DFT results

Within SCAN+rVV10, YScO3 [P63/mmc] is found to have a theoretical smallest direct gap of 3.660 eV.
MgZnO2 [I41/amd] (-2.4% uniaxial strain parallel to [001]) was studied in HSE06 hybrid DFT, where its theoretical smallest direct gap equals 4.973 eV. Experimentally, MgZnO2 (alloy, P63mc) has a band gap of 4.5 eV (film).
Within vdW-DF-cx, Sr2BiTaO6 [Fm-3m] is found to have a theoretical smallest direct gap of 2.228 eV.
Sc3Y2GaN6 [P3m1] (constrained to the Sc3In2GaN6 lattice) was studied in HISS, where its theoretical smallest direct gap equals 4.337 eV.
Cd5SSeTe3 [R3m] (on the lattice of Hg5SSeTe3) was studied in GW (G₀W₀@r²SCAN), where its theoretical smallest direct gap equals 1.004 eV.
Within DD-RSH-CAM, MgAg2SiSe4 [I-4] (constrained to the MgAg2SiS4 lattice) is found to have a theoretical smallest direct gap of 3.163 eV.
Within DD-RSH-CAM, half-Heusler TiIrSb (+2.4% uniaxial strain parallel to [110]) is found to have a theoretical smallest direct gap of 2.240 eV. Measurements on unstrained TiIrSb (F-43m) find a smallest direct gap of 2.4 eV (powder, diffuse reflectance).
Tl2HgSnS4 [C2] (constrained to the Cs2HgSnS4 lattice) was studied in r2SCAN meta-GGA, where its theoretical smallest direct gap equals 2.115 eV.
Y2S2Te [Immm] was studied in r2SCAN meta-GGA, where its theoretical smallest direct gap equals 2.458 eV.
Within r²SCAN0, BaBTe3 [P1] is found to have a theoretical smallest direct gap of 2.142 eV.
2H delafossite CuAlO2 (under 12 GPa) was studied in DD-RSH-CAM, where its theoretical smallest direct gap equals 4.953 eV.
Within HSE06 hybrid DFT, Ba3Lu4O9 [R32] ((0001)-plane biaxial strain: -2%) is found to have a theoretical smallest direct gap of 4.797 eV. When unstrained Ba3Lu4O9 (R3) is measured, the band gap is 5.64 eV (powder, diffuse reflectance).
CsCl2 [I4/mmm] (-0.5% uniaxial strain parallel to [100]) was studied in r²SCANh, where its theoretical smallest direct gap equals 3.292 eV.
Within DFT-LDA, CO2 [R-3m] (under 1.5 GPa) is found to have a theoretical smallest direct gap of 7.338 eV.
Within HSE06 hybrid DFT, GaBN2 [P-4m2] (+1% uniaxial strain along [110]) is found to have a theoretical smallest direct gap of 4.819 eV, an energy relative to the unstrained cell of 0.889 meV/atom and a uniaxial stress, positive in tension of 3.534 GPa.
CaWO4 [I41/a] was studied in HSE06 hybrid DFT, where its theoretical smallest direct gap equals 5.704 eV.
Ca2HgO2I2 [C2/m] was studied in DFT-LDA, where its theoretical smallest direct gap equals 2.792 eV.
Within PBE0@PBE, Rb2Sn2O3 [R-3m] is found to have a theoretical smallest direct gap of 2.341 eV.
SrHfV2O8 [C2/m] (+0.75% uniaxial strain parallel to [001]) was studied in vdW-DF2, where its theoretical smallest direct gap equals 2.861 eV.
AgGaSe2 [P-4m2] was studied in r²SCAN0, where its theoretical smallest direct gap equals 1.925 eV. When AgGaSe2 (I-42d) is measured, the band gap is 1.83 eV.
Within r2SCAN meta-GGA, LaAuTe2 [Pnnm] is found to have a theoretical smallest direct gap of 1.815 eV.
Within mTASK, SiGeO4 [P1] ((100)-plane biaxial strain: -0.5%) is found to have a theoretical smallest direct gap of 6.982 eV.
Within HSE06 hybrid DFT, SrWO4 [R-3m] is found to have a theoretical smallest direct gap of 3.669 eV.
Within HISS, Sr2CN2F2 [P-3m1] (-1% uniaxial strain parallel to [1-100]) is found to have a theoretical smallest direct gap of 5.597 eV, an energy relative to the unstrained cell of 0.386 meV/atom and a uniaxial stress, positive in tension of -0.740 GPa.